formula, symmetry, expt., theory, result
tetragonal MnGa2, #123, -, PBEsol+DMFT, Sommerfeld parameter γ 31.68 mJ/(mol K²)
monoclinic BaRhPtBi2, #11, -, r2SCAN+rVV10, ΔE_hull 5 meV atom⁻¹; cohesive energy E_c 4.46 eV per atom; DOS at E_F 0.56 per eV per atom; bare Sommerfeld coefficient 6.65 mJ/(mol K²); crystallographic density D_x 11.15 g/cm³; SOC-corrected formation energy -0.549 eV per atom
orthorhombic Ce3Ni2Sn7, #65, -, r2SCAN, ΔE_hull 0.0 meV atom⁻¹; cohesive energy E_c 4.28 eV per atom; DOS at E_F 0.42 per eV per atom; bare Sommerfeld coefficient 12.0 mJ/(mol K²); crystallographic density D_x 7.84 g/cm³
orthorhombic Sr8Pd3Ag2, #65, -, r2SCAN, ΔE_hull 77 meV atom⁻¹; cohesive energy E_c 2.82 eV per atom; DOS at E_F 0.48 per eV per atom; bare Sommerfeld coefficient 14.7 mJ/(mol K²); crystallographic density D_x 4.65 g/cm³
tetragonal Y2Pt4AgGa3, #115, -, r2SCAN, ΔE_hull 73 meV atom⁻¹; cohesive energy E_c 5.16 eV per atom; DOS at E_F 0.42 per eV per atom; bare Sommerfeld coefficient 10.0 mJ/(mol K²); crystallographic density D_x 11.39 g/cm³; SOC-corrected formation energy -0.904 eV per atom
wurtzite InAs, #186, "InAs (F-43m): volume 27.79 Å³/atom (diffraction), density 5.655 g/cm³ (single crystal, 293 K), bulk modulus 59.1 GPa (300 K), heat capacity 47.44 J/(mol K) (273.2 K)", r2SCAN+rVV10, 300 K volume 28.27 A^3/atom; density at 300 K 5.57 g/cm³; static bulk modulus B_0 60 GPa; bulk modulus K at T = 0 K 59 GPa; bulk modulus K at T = 300 K 58 GPa; constant-pressure heat capacity at 300 K 47.6 J/(mol K)
orthorhombic WNiPt2, #47, -, r2SCAN, ΔE_hull 57 meV atom⁻¹; cohesive energy E_c 6.21 eV per atom; DOS at E_F 0.69 per eV per atom; bare Sommerfeld coefficient 6.48 mJ/(mol K²); crystallographic density D_x 18.58 g/cm³; SOC-corrected formation energy -0.204 eV per atom
monoclinic Mg3FeO4, #11, -, r2SCAN+U, entropy of lattice vibrations at 50 K 2.4 J/(mol K); entropy of lattice vibrations at 100 K 16.8 J/(mol K); entropy of lattice vibrations at 200 K 70.4 J/(mol K); entropy of lattice vibrations at 298 K 124.8 J/(mol K); entropy of lattice vibrations at 600 K 244.8 J/(mol K); entropy of lattice vibrations at 1000 K 342.4 J/(mol K)